According to r2SCAN+U+rVV10, the MoB₂O₆ (010) surface (P2/c) has a surface ionization energy of 8.7 eV.
According to r2SCAN, the Sr₅Co₂N₄ (001) surface (P4/ncc) (outermost layer 4 Sr, subsurface 4 N, from the bulk band edges) (remark: The ionisation energy lies outside the usual range, so it may be wrong) has a surface ionization energy of 1.7 eV.
According to r2SCAN, the (101) surface of MgCuAs (P4/nmm) (ending in Mg over Cu, from the bulk band edges) has a surface ionization energy of 2.8 eV.
According to LDA, the (11-20) surface of Ga3N2P (P3m1) (6.8 Å film) has a surface ionization energy of 5.4 eV.
At the r2SCAN+rVV10 level, the C₂₀H₃₂CdN₄O₆S₂ (101) surface (P1̄) (outermost layer O (out of OH₂S), subsurface H, H (out of CH₃), CH₂ (out of CH₃), H₂S (out of OH₂S) and N, from the bulk band edges) shows a surface ionization energy of 6.2 eV.
At the HISS level, the Rb₂LiRhH₆ (112̄0) surface (P3̄m1) (5.9 Å slab) shows a surface ionization energy of 5.3 eV.
At the SCAN level, the Pb₂SnSeTe₂ (112̄0) surface (P3m1) (4.4 Å slab) shows a surface ionization energy of 4.9 eV.
At the HSE06 level, the (110) surface of KNdW2O8 (C2/m) (ending in O over O and KNdO2, from the bulk band edges) (remark: 4f levels left out) shows a surface ionization energy of 7.3 eV.
At the HSE06 level, the (11-20) surface of TlO3Cl (R3m) (11.9 Å film) shows a surface ionization energy of 7.4 eV.
At the HSE06 level, the SrZn₂P₂ (101̄2) surface (P3̄m1) (outermost layer P, subsurface Zn, from the bulk band edges) shows a surface ionization energy of 4.5 eV. In the lab, SrZn2P2 (P-3m1) shows a surface ionisation energy of 5 eV (powder, photoelectron yield spectroscopy).
According to r2SCAN+rVV10, a (0001)-oriented surface of erniggliite (Tl₂SnAs₂S₆) has a surface ionization energy of 5.2 eV.
At the r2SCAN level, the Bi_W defect (next to 5 S and 1 Te) in a sheet of ordered WS₁.₅Te₀.₅ (substituted fraction x = 1/12) (remark: doubtful) shows an ionization potential of 5.6 eV.
According to r2SCAN, the NdZnAsO (102) surface (P4/nmm) (outermost layer ZnO, subsurface As, from the bulk band edges) (remark: 4f levels left out) has a surface ionization energy of 4.1 eV.
According to r2SCAN, the half-Heusler ScPtSb (100) surface (outermost layer Pt, subsurface ScSb, from the bulk band edges) has a surface ionization energy of 4.3 eV.
According to r2SCAN, the SrCa₅O₆ (111) surface (C2/m) (outermost layer Ca₂O₂, subsurface SrCaO₂, from the bulk band edges) has a surface ionization energy of 4.3 eV.
According to HSE06, the (110) surface of KBaSb (F-43m) (8.6 Å film) has a surface ionization energy of 3.3 eV.
At the r2SCAN level, a (101̄0)-oriented surface of barium zincate (BaZnO₂) (P3₁21) (outermost layer Ba, subsurface O, from the bulk band edges) shows a surface ionization energy of 3.2 eV.
According to r2SCAN+U, the Sr₂FeUO₆ (001) surface (P2₁/c) (outermost layer half a layer of Sr₂O₂, subsurface 2 O, from the bulk band edges) has a surface ionization energy of 2.5 eV.
At the r2SCAN+rVV10 level, the (01-12) surface of delafossite CuInO2 (R-3m) shows a surface ionization energy of 4.9 eV.
According to r2SCAN+rVV10, the (0001) surface of skippenite (Bi2TeSe2) (R-3m) has a surface ionization energy of 5.8 eV.
According to rev-vdW-DF2, an ultrathin sheet of ScGeBiTe₄ (R3m) (1L) (remark: doubtful) has a surface ionization energy of 5.9 eV.
According to r2SCAN+rVV10, the (001) surface of Sr2Ca2As2O (I4/mmm) (ending in Sr over As, from the bulk band edges) has a surface ionization energy of 3.2 eV.
At the PBEsol+D3(BJ) level, the (110) surface of B2NP (Pmc21) (7.5 Å film) shows a surface ionization energy of 5.2 eV.
According to r2SCAN, the MgGaNOF₆ (110) surface (Ima2) has a surface ionization energy of 8.6 eV.